crystal & space group & system & expt. & method & remark & result \\
\hline
Ta$_2$CoPt$_2$CuAl$_2$ & P$\bar{4}$m2, tetragonal & - & - & DFT-r2SCAN & - & density of states within about 0.2 eV of the Fermi level 0.518 states/eV per atom; spin polarisation near the Fermi level -24.88 %; largest spin moment on one atom 1.605 μB \\
Hf$_3$TaN & Pm$\bar{3}$m, cubic & - & - & DFT-r2SCAN & - & density 13.86 g/cm³; energy above competing phases 82 meV/atom; cohesive energy 7.13 eV/atom; states at Fermi level 0.50 per eV per atom \\
amorphous As39Sb24Se37 & - & - & - & r2SCAN+rVV10 & a learned potential made the glass; its conductivities tend to be high & Cahill-Pohl minimum thermal conductivity at 300 K 0.29 W/(m K); Cahill-Pohl minimum thermal conductivity at high temperature 0.29 W/(m K); longitudinal speed of sound 2.39 km/s; transverse speed of sound 1.28 km/s \\
ordered CuInSe$_{1.5}$S$_{0.5}$ & C2, monoclinic & at 300 K & - & DFT-r2SCAN & - & frequency below which heat is carried (50%) 26 cm-1; frequency below which heat is carried (90%) 56 cm-1 \\
NiMnTi2O6 & R3 & at 600 K & - & r2SCAN+U & - & frequency below which heat is carried (50%) 77 cm-1; frequency below which heat is carried (90%) 217 cm-1 \\
SrTiNbIr2 & I-4m2 & - & - & DFT-r2SCAN & - & interband ε2 (0.5 eV) 57; interband ε2 (0.75 eV) 40; interband ε2 (1 eV) 20; interband ε2 (1.25 eV) 14; interband ε2 (1.5 eV) 16; interband ε2 (2 eV) 15 \\
BaCaTe2 & R-3m & - & - & r2SCAN+rVV10 & - & mean electron effective mass 0.38 electron masses \\
ordered Sc$_3$AsTe$_{0.5}$S$_{1.5}$ & C2/m, monoclinic & - & - & DFT-r2SCAN & - & nearest neighbours (Sc–S) 2.54 Å; nearest neighbours (Sc–As) 2.70 Å; nearest neighbours (Sc–Te) 2.89 Å \\
LaTi$_2$Co$_2$ & I4/mmm, tetragonal & - & - & DFT-r2SCAN & - & mean interband ε2 from 800 to 2500 nm 36 \\
ZrSiO4 & I41/amd & vacancy of O next to a vacancy of O & - & DFT-HSE06 & - & transition level above valence band (+4/+1) 3.39 eV; transition level below conduction band (+4/+1) 3.06 eV; transition level above valence band (+1/0) 3.94 eV; transition level below conduction band (+1/0) 2.51 eV; transition level above valence band (0/-2) 5.85 eV; transition level below conduction band (0/-2) 0.61 eV \\
BiPtS & P2$_1$3, cubic & - & - & DFT-r2SCAN & metallic, and in good metals electrons carry most of the heat & bulk over shear modulus 2.90; longitudinal sound speed 3.68 km/s; transverse sound speed 1.79 km/s; mean sound speed 2.01 km/s; Debye temperature 215 K; minimum lattice thermal conductivity 0.52 W/(m K) \\
Rb$_2$ThSnTe$_4$ & P2/m, monoclinic & - & - & r2SCAN+rVV10 & - & band centre from the valence band top (filled shells, Sn 5s) -5.46 eV; electrons per atom (filled shells, Sn 5p) 1.8; electrons per atom (filled shells, Te 5s) 1.7; band centre from the valence band top (filled shells, Te 5s) -10.43 eV; electrons per atom (filled shells, Te 5p) 4.7; band centre from the valence band top (filled shells, Te 5p) -1.96 eV \\
Sr$_2$ZnAl$_3$ & Cm, monoclinic & - & - & DFT-r2SCAN & - & reflectance (450 nm) 58 %; reflectance (550 nm) 59 %; reflectance (633 nm) 57 %; reflectance (650 nm) 55 % \\
hexagonal AlN (10$\bar{1}$0)/hexagonal ZnO (10$\bar{1}$0) interface & - & - & - & r2SCAN+rVV10 & - & work of separation 3.75 J/m²; shortest distance across 1.83 Å; interface dipole 0.0255 eV \\
TlPd(SO$_4$)$_2$ & P$\bar{1}$, triclinic & - & - & DFT-r2SCAN & - & sizes of spin moments (with spin-orbit coupling, Pd) 0.62 μB \\
Ti$_2$GaSi$_3$ & Amm2, orthorhombic & - & - & DFT-r2SCAN & - & resistivity times mean free path along worst axis 29.5 ×10⁻¹⁶ Ω m² \\
NbNF & P4/mmm, tetragonal & - & - & DFT-r2SCAN & - & density 5.75 g/cm³; energy above competing phases 32 meV/atom; cohesive energy 6.09 eV/atom; states at Fermi level 0.34 per eV per atom \\
Heusler LuCu2In & Fm-3m & - & volume 17.24 Å³/atom (diffraction) & r2SCAN+rVV10 & - & volume 16.9 Å³ per atom \\
ZrPd$_6$Cu & P4/mmm, tetragonal & - & - & DFT-r2SCAN & - & shear modulus 54.1 GPa; Young's modulus 148 GPa; Poisson ratio 0.36; density 10.9 g/cm³; hydrostatic bulk modulus 179 GPa; universal anisotropy index 2.3 \\
Sr$_2$FeTaO$_6$ & P4/mmm, tetragonal & +1% biaxial strain in the (001) plane & - & rev-vdW-DF2+U & - & net magnetic moment 0.50 μB per atom \\
NbVW6 & Cmmm & - & - & DFT-r2SCAN & - & quadrupole coupling size (V) 1.25 MHz; highest NQR line (V) 0.266 MHz \\
ordered Cd$_{0.25}$Zn$_{0.75}$Se$_{0.25}$Te$_{0.75}$ & R3m, rhombohedral & substitutional bismuth impurity at the tellurium site (Bi$_{Te}$) (site 3 of 3), 1 in 12 & - & DFT-PBEsol & doubtful: the moment doesn't fit the electron count, so bands are partly filled on this k-mesh & net spin moment of the cell 0.556 μB; largest spin moment on one atom 0.107 μB \\
Ca$_2$CdAs$_2$ & Cm, monoclinic & - & band gap 1.0 eV (UV/vis absorption) & DFT-HSE06 & - & theoretical least direct gap 1.42 eV \\
YSc2InN4 & P4/mmm & +1% biaxial strain in the (001) plane & - & MACE-MPA-0 (machine-learned potential) & without LO-TO splitting & highest zone-center phonon frequency 490 cm⁻¹ \\